{"compound": "rock-salt LiI(100)/hexagonal Al5C3N(0001) interface", "method": "r2SCAN+rVV10", "ideal work of separation [J/m^2]": 0.30, "minimum interfacial distance [Å]": 2.31, "dipole potential step across the interface [eV]": 0.31}
{"compound": "UPTe", "space_group": "P4/nmm", "observed": "UPTe (I4/mmm): saturation moment per atom 0.4567 μB (5 K, spontaneous moment from easy-axis magnetisation)", "method": "DFT-HSE06", "remark": "doubtful: it relaxed to a cell whose proportions differ from the given one's by over 8%", "magnetic moment per atom [μB per atom]": 0.69}